Laboratory data

Researchers measured Tl2Ba2CuO6 (tetragonal, 2201, I4/mmm, 22 atoms per cell) and found that its volume of the conventional unit cell is 340.9 Å³.
Researchers measured C11H7ClN4O (P-1, 48 atoms per cell, 120 K, diffraction) and found that its volume of the conventional unit cell is 523.9 Å³.
When Mo6Co7 (W6Fe7 type (D8_5), R-3m, Z = 3, ideal composition, hexagonal axes, X-ray diffraction) is measured, the volume of the conventional unit cell is 504.8 Å³.
When Ag3AsS3 (proustite, R3c, hexagonal axes, 42 atoms per cell) is measured, the volume of the conventional unit cell is 877.8 Å³.
Researchers measured NdAlGe (tetragonal LaPtSi type, I41md, 12 atoms per cell, 20 K, neutron powder diffraction) and found that its volume of the conventional unit cell is 260.8 Å³.
Researchers measured Ba10(PO4)6Cl2 (apatite, P63/m, 42 atoms per cell) and found that its volume of the conventional unit cell is 700.8 Å³.
When RhP3 (skutterudite, Im-3, Z = 8, 298 K) is measured, the volume of the conventional unit cell is 510.3 Å³.
Researchers measured PtTe2 (hexagonal, P-3m1, Z = 1) and found that its volume of the conventional unit cell is 71.91 Å³.